Task: estimate the r2SCAN+rVV10 result for geikielite (MgTiO3) (R-3).
Answer: compression modulus 183 GPa
In the lab, it shows a bulk modulus of 161 GPa (single crystal, high-pressure single-crystal X-ray diffraction).